Bi1 La1 Sb1 Y1 in R3m, No. 160 (-1% uniaxial deformation along [11-20]) was studied in HISS+SOC, where its calculated band gap equals 0.00 eV.
Within rVV10, Al3 In1 Se3 Te1 in Cm, No. 8 is found to have a hole mass (harmonic mean over directions) of 0.281 m_e, a shear modulus (Hill average) of 14.96 GPa, a Young's modulus (Hill average) of 38.00 GPa, a highest zone-centre vibration of the computed cell of 406.6 cm⁻¹ and a Poisson's ratio (Hill average) of 0.270.
Be2 O7 Si2 Sr1 in Pmn2_1, No. 31 was studied in r²SCAN shifted to the HSE06 gap, where its refractive index at long wavelengths equals 1.65, its electronic permittivity equals 2.72, its refractive index at 589 nm equals 1.66, its birefringence at long wavelengths equals 0.011, its birefringence at 589 nm equals 0.011 and its Abbe number equals 80.
Within PBEsol, InTe in Immm is found to have a volume of 28.9 Å³ per atom. Experiment gives InTe (Fm-3m) a volume of 29.22 Å³/atom (diffraction).
Hf5 N6 Ta1 in C2/m, No. 12 (compare: mixture) was studied in RPBE, where its volume in RPBE equals 11.78 Å³ per atom and its formation energy in RPBE equals -1.335 eV per atom.
monoclinic NbAs2 (10-1) on a cubic Rb2PtCl6 (111) substrate was studied in r²SCAN+rVV10 with HSE06 band edges (remark: this method failed a lab check: a barrier's change between two metals on one substrate), where its electron barrier equals 0.64 eV and its hole barrier equals 2.37 eV.
Cd1 Pd1 Pr1 in P-62m, No. 189 was studied in r2SCAN, where its electron phonon coupling lambda equals 0.51, its three lowest branches share of lambda equals 21 %, its superconducting temperature without 4f moments equals 0.77 K, its superconducting temperature anisotropic without 4f moments equals 0.80 K, its superconducting temperature by McMillan's formula without 4f moments equals 0.87 K and its superconducting temperature by Allen and Dynes formula without 4f moments equals 0.89 K.
Within HISS+SOC, BeCd4S5 in I-4 (at 2 GPa) is found to have a calculated band gap of 3.14 eV.
Within r2SCAN, K2 O3 Pb1 in Cmc2_1, No. 36 is found to have a largest shear thickness coupling k2 of 12.7 %, a largest clamped film e31f of 0.63 C/m² and a largest harvesting figure of 4.2 GPa.
Within r2SCAN, Al1 Au6 Ge2 in C2/m, No. 12 is found to have an electrons per atom (filled shells, Ge 4p) of 2.7 and a band centre from the Fermi level (filled shells, Ge 4p) of -4.19 eV.
Fe2 Si3 Zr3 in Cmcm, No. 63 was studied in r2SCAN, where its mean Bader charge (Zr) equals 1.43 e, its mean Bader charge (Fe) equals -0.42 e and its mean Bader charge (Si) equals -1.15 e.
Rh2 Ru1 V1 in P4/mmm, No. 123 was studied in r2SCAN, where its permittivity at 633 nm (ε1) equals -4.6 and its permittivity at 633 nm (ε2) equals 63.